- LiBaGdS3 (space group Cmcm): DFT-r2SCAN effective electron mass in the a direction 0.36 m_0, b-axis electron effective mass 0.61 m_0, c-axis electron effective mass 0.85 m_0
- Na2Cu2SeS (space group Pmmn): r²SCAN+rVV10 ΔHf -0.8 eV per atom
- CuMn4AlSe8 (space group F-43m): DFT-r2SCAN Cu atomic magnetic moment μ(Cu) -0.18 μB, Mn atomic magnetic moment μ(Mn) 3.99 μB, Al atomic magnetic moment μ(Al) 0.05 μB
- Ba2InTaS6 (space group P21/c): r²SCAN+rVV10 C44 36.7 GPa, C55 34.2 GPa, C66 28.1 GPa, C15 -1.6 GPa, C25 -0.5 GPa, C35 -0.5 GPa
- NaBa3BiO6 (space group R-3c): DFT-r2SCAN Na RMS displacement per axis at 298 K 0.112 angstrom, Ba RMS displacement per axis at 298 K 0.085 angstrom, Bi RMS displacement per axis at 298 K 0.065 angstrom, O RMS displacement per axis at 298 K 0.100 angstrom
- CaAl2Se4(100) (space group I422), t_film = 14.9 Å: GW (G0W0@r²SCAN) computed direct band gap 4.595 eV
- La3Zn2Al, (110) film, t ≈ 13 Å, outermost Al atoms replaced with In: DFT-PBEsol work function Φ 3.1 eV
- Zr5Si4 (space group P41212), dilute Nb solute: DFT-r2SCAN (remark: it replaces Zr; with a chemical potential of -0.72 eV for the replaced atom) enthalpy of solution from the pure element -0.77 eV
- TiAgGa (space group P63/mmc), (0001) biaxial strain, ε = +1%: DFT-r2SCAN volume 17 Å³ per atom
- BaSrGe (space group P4/nmm): DFT-r2SCAN magnitude of e²qQ/h at the Sr site 1.67 MHz, Sr NQR frequency ν_NQR (highest line) 0.279 MHz, Ge-site Vzz 0.25 ×10²¹ V/m², EFG asymmetry parameter η at the Ge site 0.00, magnitude of e²qQ/h at the Ge site 1.21 MHz, Ge NQR frequency ν_NQR (highest line) 0.201 MHz
- Sn2HgBi2 (space group I4/mmm): PET-OMat-S (machine-learned potential) volume 36 Å³ per atom
- BaAgO2 (space group Cmmm): AM05 electronic density of states near the Fermi level (within about 0.4 eV) 0.254 states/eV per atom
- Zr2PS2 (space group R-3m): DFT-r2SCAN bulk modulus B0 37 GPa
- IrNiPd4 (space group Amm2), -1.5% biaxial strain in the (001) plane: PBEsol+DMFT long-time d-shell moment in the paramagnet (maximum over sites) 0.761 μB, max. d-shell μ_inst 1.033 μB
- ordered MnAl1.5Ga1.5 (space group C222): DFT-HSE06 electronic density of states near the Fermi level (within about 0.2 eV) 0.358 states/eV per atom, degree of spin polarisation around EF -17.38 %, largest local magnetic moment (spin contribution) 4.094 μB
- Ni3IrGa (space group P21/c): DFT-r2SCAN mean Bader atomic volume of nickel 10.7 Å³, mean Bader atomic volume of iridium 16.4 Å³, mean Bader atomic volume of gallium 11.1 Å³
- CaNbSn (space group I4/mmm): DFT-HSE06 electronic density of states near the Fermi level (within about 0.4 eV) 0.507 states/eV per atom
- Sb2SeS2 (space group Pnma), holes: HSE06 with spin–orbit coupling Seebeck coefficient (1e+18 cm⁻³ doping, 300 K) 362 μV K⁻¹, Seebeck coefficient (1e+19 cm⁻³ doping, 300 K) 184 μV K⁻¹, Seebeck coefficient (1e+20 cm⁻³ doping, 300 K) 65 μV K⁻¹, Seebeck coefficient (1e+21 cm⁻³ doping, 300 K) 48 μV K⁻¹
- CaCu4Sn (space group F-43m): DFT-PBEsol ΔHf -0.2 eV per atom
- hexagonal WC(10-10)/tetragonal AgGaSe2(110) junction: r²SCAN+rVV10 (remark: this method failed a lab check: work of separation) work of separation (WoS) 1.05 J m⁻²
- hexagonal NiAs(10-10)/t-ZrO2(100) junction: r²SCAN+rVV10 shortest interatomic distance across the interface 1.89 angstrom, interface dipole Δ 2.22 eV
- Y2PdAl6 (space group P-3m1): DFT-r2SCAN volume 19 Å³ per atom
- HgSc2S4 (space group Fd-3m): DFT-r2SCAN shear modulus G 25.7 GPa, elastic modulus 69.2 GPa, Poisson's ratio 0.35, crystal density 4.42 g/cm3, bulk modulus under hydrostatic loading 75.7 GPa, universal elastic anisotropy index 0.89
- Ni3P2 (space group P-4m2): r²SCAN+rVV10 electronic density of states near the Fermi level (within about 0.2 eV) 0.709 states/eV per atom
- Zr2Ag (space group Cmmm): DFT-PBEsol bulk modulus B0 110 GPa
- CsTlAg2Br6 (space group R3): DFT-HSE06 computed band gap 1.1 eV
- La2C(10-17) (space group R-3m): DFT-r2SCAN work function Φ 2.4 eV
- Zr4Mn3Ir (space group P2/m): DFT-r2SCAN ρ × λ (worst axis) 33.5 ×10⁻¹⁶ Ω m²
- ω-Ti, under uniaxial strain of +1% in the [0001] direction: DFT-PBEsol volume 17 Å³ per atom; vs lab value: unstrained Ti (P63/mmc): volume = 17.64 Å³/atom (diffraction)
- Sc5Ru (space group P-1): DFT-r2SCAN bulk modulus B0 67 GPa
- CuMgVO4 (space group Cmcm), Zn replacing Cu (Zn_Cu): DFT-HSE06 (remark: further charges may be stable) (+1/0) charge transition level above the VBM 1.19 eV, (+1/0) charge transition level below the CBM 1.45 eV
- Ba3Zn6Si4TeO20 (space group C2/m), electrons: HSE06 with spin–orbit coupling Seebeck coefficient (1e+18 cm⁻³ doping, 300 K) -386 μV K⁻¹, Seebeck coefficient (1e+19 cm⁻³ doping, 300 K) -197 μV K⁻¹, Seebeck coefficient (1e+20 cm⁻³ doping, 300 K) -61 μV K⁻¹